Calculated properties

Within HSE06@PBE, a 2D slab of BiSSbTe2 is found to have a theoretical band gap of 1.24 eV.

Within HSE06, hexagonal HLuSe (P6_3/mmc, #194) is found to have a theoretical band gap of 2.76 eV.

HfNbC2 (R-3m) was studied in PBEsol, where its theoretical band gap equals 0.00 eV.

monoclinic Li2NiO3 (C2/m, #12) was studied in HSE06, where its theoretical band gap equals 2.89 eV.

Within HSE06, Zn(OH)2 (P-3m1) is found to have a theoretical band gap of 4.56 eV.

orthorhombic Al3Ti (Cmmm, #65) was studied in LDA, where its theoretical band gap equals 0.00 eV. As measured, Al3Ti (phase not stated) has a band gap of 0 eV (metallic, no gap).

Within r2SCAN, trigonal GaInO6Te (P312, #149) is found to have a theoretical band gap of 2.21 eV.

rock-salt SSr (+3.6% uniaxial strain along [111], other dimensions held) was studied in HSE06@PBE, where its theoretical band gap equals 3.50 eV. In experiments on unstrained SSr (Fm-3m), the band gap is 4.1 eV.

Within SCAN, cubic AgNi2Sn (Fm-3m, #225) is found to have a theoretical band gap of 0.00 eV.

monoclinic Bi2CdO4 (C2/m, #12) was studied in HSE06, where its theoretical band gap equals 3.16 eV.

Within HSE06, monoclinic O5V2 (C2, #5) is found to have a theoretical band gap of 2.42 eV. Measurements on O5V2 (orthorhombic layered (Pmmn)) find an optical gap of 2.3 eV (single crystal, 300 K, transmission EELS).

tetragonal MgS3Zn2 (I-4m2, #119) (on the lattice of CdZn2S3) was studied in GLLB-SC, where its theoretical band gap equals 4.15 eV.

Within PBE, rock-salt ClLi is found to have a theoretical band gap of 6.39 eV. When ClLi (Fm-3m) is measured, the band gap is 9.4 eV.

Within PBEsol, hexagonal SbTi3 (P6_3/mmc, #194) is found to have a theoretical band gap of 0.00 eV. Experimentally, SbTi3 (A15, Pm-3n) has a band gap of 0 eV (a metal, no gap).

Within HSE06, tetragonal Cl2CsF2Rb (I4mm, #107) is found to have a theoretical band gap of 4.67 eV.

Within HSE06, monoclinic Se3Th (P2_1/m, #11) is found to have a theoretical band gap of 1.92 eV.

Within HSE06, monoclinic S3Sn2Tl2 (C2/c, #15) is found to have a theoretical band gap of 1.25 eV.

Within HSE06, wurtzite AlN (P6_3mc, #186) (+2% biaxial strain in the (0001) plane) is found to have a theoretical band gap of 5.06 eV. In experiments on unstrained AlN (adamantine, P63mc), the band gap is 6.2 eV (300 K).

spinel CdO4Rh2 was studied in HSE06, where its theoretical band gap equals 2.85 eV.

Within LDA, Sr2ZnN2 (I4/mmm) is found to have a theoretical band gap of 0.76 eV.

Within HSE06@PBE, Rb3Sb (P63/mmc) (on the lattice of K3Sb) is found to have a theoretical band gap of 0.82 eV. Measurements on unstrained Rb3Sb (β, Fm-3m) find a band gap of 1.0 eV.

monoclinic ClO3TiY (C2/m, #12) was studied in HSE06, where its theoretical band gap equals 4.80 eV.

triclinic AsCaHO4 (P1, #1) was studied in HSE06, where its theoretical band gap equals 5.92 eV.

Within HSE06, Li2BaCdAs2 (P21/c) is found to have a theoretical band gap of 1.33 eV.

Within HSE06, orthorhombic NNaO2 (Imm2, #44) is found to have a theoretical band gap of 4.52 eV. As measured, it has an optical gap of 3.14 eV (293 K).

trigonal AlCMoW (P3m1, #156) (on the lattice of WMoCSi) was studied in PBE, where its theoretical band gap equals 0.00 eV.

Within PBEsol, tetragonal AlBP2 (P-4m2, #115) (-1% uniaxial strain along [100]) is found to have a theoretical band gap of 0.37 eV.

Within HSEsol, rhombohedral Br3Sr2 (R3, #146) is found to have a theoretical band gap of 1.43 eV.

Within HSE06, cubic AuRb (Fm-3m, #225) is found to have a theoretical band gap of 2.56 eV.

cubic BeF6MgRb2 (Fm-3m, #225) was studied in HSE06, where its theoretical band gap equals 9.76 eV.

tetragonal RhRu2Ta (P4/mmm, #123) was studied in PBEsol, where its theoretical band gap equals 0.00 eV.

Within HSE06, rhombohedral LiO3Pa (R3c, #161) is found to have a theoretical band gap of 5.18 eV.